crystal, symmetry, case, theory, result, experiment
L10 CuAu, -, -, PET-OMAD-S (machine-learned potential), wavenumber of the lowest-lying optical phonon at the Brillouin zone centre (negative if imaginary) 145.4 1/cm; mean linear expansion coefficient α at 300 K 16.95 ×10⁻⁶ K⁻¹; Gruneisen gamma at 300 K 2.771; heat capacity at constant pressure (300 K) 50.32 J/(mol K); S(298.15 K) 81.38 J/(mol K), "CuAu (phase not stated): heat capacity = 11.9 cal/(mol K) (298.15 K), standard entropy = 19.1 cal/(mol K) (298.15 K); CuAu (ordered, face-centred tetragonal, P4/mmm): linear thermal expansion coefficient = 13.3 10⁻⁶/K (293 K)"
CdZnSSe, P3m1, -, PET-OMAD-S (machine-learned potential), wavenumber of the lowest-lying optical phonon at the Brillouin zone centre (negative if imaginary) 46.55 1/cm; mean linear expansion coefficient α at 300 K 5.409 ×10⁻⁶ K⁻¹; CTE perpendicular to c at 300 K 12.58 ×10⁻⁶ K⁻¹; linear expansion coefficient α_∥c at 300 K -8.941 ×10⁻⁶ K⁻¹; Gruneisen gamma at 300 K 0.593; heat capacity at constant pressure (300 K) 93.84 J/(mol K), -
alpha-ZrSi, Pnma, -, PET-OMAD-S (machine-learned potential), wavenumber of the lowest-lying optical phonon at the Brillouin zone centre (negative if imaginary) 144.9 1/cm; mean linear expansion coefficient α at 300 K 8.894 ×10⁻⁶ K⁻¹; Gruneisen gamma at 300 K 1.679; heat capacity at constant pressure (300 K) 44.58 J/(mol K); S(298.15 K) 48.76 J/(mol K), ZrSi (phase not stated): linear thermal expansion coefficient = 8.3 10⁻⁶/K
A15 Ta3Sb, -, -, PBEsol, wavenumber of the lowest-lying optical phonon at the Brillouin zone centre (negative if imaginary) 88.29 1/cm; mean linear expansion coefficient α at 300 K 6.965 ×10⁻⁶ K⁻¹; Gruneisen gamma at 300 K 1.906; heat capacity at constant pressure (300 K) 98.04 J/(mol K); S(298.15 K) 146.12 J/(mol K), -
Ga2BAs2Sb, "I-4m2, #119", -, PBEsol, wavenumber of the lowest-lying optical phonon at the Brillouin zone centre (negative if imaginary) 52.91 1/cm; mean linear expansion coefficient α at 300 K 4.559 ×10⁻⁶ K⁻¹; Gruneisen gamma at 300 K 0.587; heat capacity at constant pressure (300 K) 134.82 J/(mol K); S(298.15 K) 187.20 J/(mol K), -
PbNi3, "Pm-3m, #221", -, PET-OMAD-S (machine-learned potential), wavenumber of the lowest-lying optical phonon at the Brillouin zone centre (negative if imaginary) 106.2 1/cm; mean linear expansion coefficient α at 300 K 12.31 ×10⁻⁶ K⁻¹; Gruneisen gamma at 300 K 1.996; heat capacity at constant pressure (300 K) 97.32 J/(mol K); S(298.15 K) 142.92 J/(mol K), -
BeLiP, "P4/nmm, #129", -, PBEsol, wavenumber of the lowest-lying optical phonon at the Brillouin zone centre (negative if imaginary) 196.5 1/cm; mean linear expansion coefficient α at 300 K 17.08 ×10⁻⁶ K⁻¹; CTE perpendicular to c at 300 K 16.06 ×10⁻⁶ K⁻¹; linear expansion coefficient α_∥c at 300 K 19.14 ×10⁻⁶ K⁻¹; Gruneisen gamma at 300 K 1.266; heat capacity at constant pressure (300 K) 60.75 J/(mol K), -
SnSi5, "I-4m2, #119", -, PBEsol, wavenumber of the lowest-lying optical phonon at the Brillouin zone centre (negative if imaginary) 80.20 1/cm; mean linear expansion coefficient α at 300 K 2.938 ×10⁻⁶ K⁻¹; Gruneisen gamma at 300 K 0.457; heat capacity at constant pressure (300 K) 125.58 J/(mol K); S(298.15 K) 141.66 J/(mol K), -
BiTlS2, "R-3m, #166", at 2 GPa, PBEsol, wavenumber of the lowest-lying optical phonon at the Brillouin zone centre (negative if imaginary) 49.11 1/cm; mean linear expansion coefficient α at 300 K 14.50 ×10⁻⁶ K⁻¹; Gruneisen gamma at 300 K 1.559; heat capacity at constant pressure (300 K) 97.92 J/(mol K); S(298.15 K) 172.88 J/(mol K), -
CaCu5-type Cu5La, -, -, PBEsol, wavenumber of the lowest-lying optical phonon at the Brillouin zone centre (negative if imaginary) 30.47 1/cm; mean linear expansion coefficient α at 300 K 14.10 ×10⁻⁶ K⁻¹; Gruneisen gamma at 300 K 1.783; heat capacity at constant pressure (300 K) 149.28 J/(mol K); S(298.15 K) 222.90 J/(mol K), -
PbSb2O6-type SrSb2O6, "P-31m, #162", -, PET-OMAD-S (machine-learned potential), wavenumber of the lowest-lying optical phonon at the Brillouin zone centre (negative if imaginary) 119.2 1/cm; mean linear expansion coefficient α at 300 K 5.463 ×10⁻⁶ K⁻¹; Gruneisen gamma at 300 K 0.615; heat capacity at constant pressure (300 K) 171.63 J/(mol K); S(298.15 K) 183.96 J/(mol K), -
AuCd-type PtMo, -, -, PET-OMAD-S (machine-learned potential), wavenumber of the lowest-lying optical phonon at the Brillouin zone centre (negative if imaginary) 95.74 1/cm; mean linear expansion coefficient α at 300 K 6.588 ×10⁻⁶ K⁻¹; Gruneisen gamma at 300 K 2.152; heat capacity at constant pressure (300 K) 47.86 J/(mol K); S(298.15 K) 65.50 J/(mol K), -
TaAlBa2O6, "Fm-3m, #225", -, PBEsol, wavenumber of the lowest-lying optical phonon at the Brillouin zone centre (negative if imaginary) 135.2 1/cm; mean linear expansion coefficient α at 300 K 8.280 ×10⁻⁶ K⁻¹; Gruneisen gamma at 300 K 1.673; heat capacity at constant pressure (300 K) 199.9 J/(mol K); S(298.15 K) 201.8 J/(mol K), -
hcp Mg, "P63/mmc, #194", -, PET-OMAD-S (machine-learned potential), wavenumber of the lowest-lying optical phonon at the Brillouin zone centre (negative if imaginary) 127.1 1/cm; mean linear expansion coefficient α at 300 K 27.08 ×10⁻⁶ K⁻¹; CTE perpendicular to c at 300 K 27.72 ×10⁻⁶ K⁻¹; linear expansion coefficient α_∥c at 300 K 25.79 ×10⁻⁶ K⁻¹; Gruneisen gamma at 300 K 1.656; heat capacity at constant pressure (300 K) 24.44 J/(mol K), "linear thermal expansion coefficient = 25 10⁻⁶/K (fibre), linear thermal expansion coefficient = 27.1 10⁻⁶/K (in the basal plane, 293 K), linear thermal expansion coefficient = 27.1 10⁻⁶/K (hcp, along c, 288 to 308 K, direct dilatometry), Grüneisen parameter = 1.55 (hcp, 293 K), heat capacity = 25 J/(mol K) (300 K)"
SnCu3, "Pm-3m, #221", -, PBEsol, wavenumber of the lowest-lying optical phonon at the Brillouin zone centre (negative if imaginary) 107.8 1/cm; mean linear expansion coefficient α at 300 K 19.31 ×10⁻⁶ K⁻¹; Gruneisen gamma at 300 K 2.595; heat capacity at constant pressure (300 K) 101.36 J/(mol K); S(298.15 K) 153.80 J/(mol K), "SnCu3 (Cmcm): linear thermal expansion coefficient = 19 10⁻⁶/K (polycrystal, 293 K, push-rod dilatometry); SnCu3 (phase not stated): heat capacity = 101 J/(mol K) (298 K)"
α-MoB, -, -, PET-OMAD-S (machine-learned potential), wavenumber of the lowest-lying optical phonon at the Brillouin zone centre (negative if imaginary) 152.3 1/cm; mean linear expansion coefficient α at 300 K 6.694 ×10⁻⁶ K⁻¹; Gruneisen gamma at 300 K 1.870; heat capacity at constant pressure (300 K) 37.60 J/(mol K); S(298.15 K) 35.42 J/(mol K), "heat capacity = 39.4 J/(mol K) (polycrystal, 298.16 K, drop calorimetry), standard entropy = 25.3 J/(mol K) (tetragonal, 298 K)"